First-principles data

Al5CuTaW (P4/mmm) | GGA-PBEsol | calculated electronic band gap 0.00 eV
famatinite-type In0.25Ga0.75P (I-42m) | GGA-PBEsol | bulk elastic modulus 79 GPa
Al16Au7Li6 (Fm-3m) | GGA-PBEsol | density 6.26 g/cm3 | Fermi-level density of states 0.33 per eV per atom
PdMn2F6 (P42/mnm) | r2SCAN+U fit to orders | magnon bandwidth from energy mapping 77 meV | θ_CW (fit to energies of magnetic configurations) -190 K | magnon velocity from energy mapping 3.6 km/s | mean-field Néel temperature T_N from energy mapping 232 K
TiSi2C3 (I-4m2) | PET-OMAD-S (machine-learned potential) | C44 54.37 GPa | Poisson's ratio (Voigt–Reuss–Hill average) 0.325 | longitudinal sound velocity v_l (polycrystalline) 9.231 km/s | polycrystalline transverse sound velocity 4.700 km/s | Debye temperature Θ_D from the average sound velocity 700.5 K
bcc Ba, uniaxial strain ∥ [111]: +1.2% | optB86b-vdW | N(E) within ~0.2 eV of E_F 1.243 states/eV per atom | mean carrier speed at the Fermi energy 3.973 10⁵ m/s | ΔE vs. the undeformed cell 0.504 meV/atom | uniaxial stress σ (positive in tension) 0.280 GPa
rorisite (CaClF) (P4/nmm) | DD-r2SCANH | calculated electronic band gap 9.22 eV
Ni2GdLa (Amm2) | r²SCAN | density 8.02 g/cm3 | signed distance to the hull of all other phases (positive above) 13 meV/atom | crystal binding energy relative to isolated atoms 4.59 eV/atom | Fermi-level density of states 0.73 per eV per atom
MgO, pressure: 3 GPa | B3LYP | calculated electronic band gap 7.14 eV; vs measured: MgO (Fm-3m) at ambient pressure: band gap 7.8 eV
TaH2 (P63mc) | GGA-PBEsol | smallest principal value of the phonon-limited resistivity tensor at 300 K 7.26 μΩ cm | resistivity anisotropy ρ_max/ρ_min 3.89 | ρ_ph(77 K) from Ziman's resistivity formula 2.42 μΩ cm | temperature coefficient of the phonon-limited resistivity at 300 K 0.38 % per K | electron mean free time in the Drude model at 300 K 15.0 fs | Drude plasma frequency ω_p from PBEsol 4.77 eV
AlZnAg3Li (I4/mmm) | r²SCAN | volume per atom 15.5 Å^3/atom
HfTiS6, sheet | HSE (remark: doubtful) | ionisation energy 6.08 eV
BiSb3O6 (P1) | rev-vdW-DF2 | E_form -1.35 eV/atom
Ag3RhCa2 (R-3m) | PET-OMAD, quasi-harmonic to first order (on a structure that the potential relaxed and DFT didn't) | average linear thermal expansion coefficient at 300 K (machine-learning potential) 15.2 ppm/K | MLIP-predicted mode-averaged Gruneisen parameter at T = 300 K 1.81 | linear thermal expansion coefficient along the a axis at 300 K from a machine-learning potential 19.8 ppm/K | linear thermal expansivity parallel to b at T = 300 K (machine-learned force field) 19.8 ppm/K | α_c (300 K, MLIP) 5.8 ppm/K
Ti2CSn MAX phase, uniaxial strain ∥ [0001]: -1% | LDA | N(E) within ~0.2 eV of E_F 0.439 states/eV per atom | ΔE vs. the undeformed cell 1.213 meV/atom | uniaxial stress σ (positive in tension) -2.590 GPa
RbGaBr4 (I41/a) | r2SCAN+rVV10 | density 3.77 g/cm3 | signed distance to the hull of all other phases (positive above) 26 meV/atom | crystal binding energy relative to isolated atoms 2.98 eV/atom
MgZnO2 (P4/mmm), -2.25% biaxial strain in the (100) plane | GGA-PBE | ε(0) 16.1
L21 InAu2Gd | r²SCAN | shear modulus of elasticity 21 GPa | modulus of elasticity in tension 58 GPa
As2Te3 (P-3m1) | r²SCAN | m_e* 0.10 m_e; vs measured: As2Te3 (C2/m): electron mass 0.36 m_e (300 K)
Pt2Si (I4/mmm), +2.25% uniaxial strain along [100], other dimensions held | vdW-DF-C09 | N(E) within ~0.2 eV of E_F 0.264 states/eV per atom | mean carrier speed at the Fermi energy 10.14 10⁵ m/s | ΔE vs. the undeformed cell 7.464 meV/atom | uniaxial stress σ (positive in tension) 6.522 GPa
perovskite TaKO3 | r2SCAN, of the electrons alone, at long wavelengths | birefringence Δn 0.000 | real part of the refractive index 2.214; vs measured: refractive index 2.24 (cubic perovskite, at 633 nm, 298 K)
Pt3Zn2Al (P4/mmm), on the lattice of Ni3Zn2Al | GGA-PBE (remark: doubtful: the k-mesh, or the interpolation on it, may be too coarse) | N(E) within ~0.2 eV of E_F 0.249 states/eV per atom
ZrCs2O3 (Cmcm) | r2SCAN+rVV10 | calculated E_g^dir 4.41 eV
Li5PaO5 (C2/m) | r²SCAN | r2SCAN electronic dielectric constant 3.26
Li2MgC2O6 (R-3) | HSE | calculated electronic band gap 6.58 eV
AuKF6 (R-3m) | MACE-MPA-0 (machine-learned potential) | volume per atom 18.3 Å^3/atom; vs measured: volume 14.83 Å³/atom (diffraction)
FrBaCl3 (I4/mcm), start: r²SCAN | G₀W₀@r2SCAN | minimum direct gap from r²SCAN-based G₀W₀ 7.76 eV | energy of the minimum direct gap above E_g in r²SCAN-based G₀W₀ 0.00 eV
CaGeO3 (Imma) | r²SCAN | m_e* 0.43 m_e
Ba5PdZn4 (P-1) | r²SCAN | density 5.09 g/cm3 | crystal binding energy relative to isolated atoms 2.28 eV/atom | Fermi-level density of states 0.80 per eV per atom
Zn3Li2SiSb4 (I-42m) | GGA-PBEsol | density 5.17 g/cm3
SbOF (P21/c) | GGA-PBE | volume per atom 18.1 Å^3/atom; vs measured: SbOF (Pnma): volume 16.62 Å³/atom (diffraction)
NbW3 (Pm-3m) | PET-OMat-S (machine-learned potential) | softest optical mode frequency at q = 0 (negative if unstable) 82.95 cm-1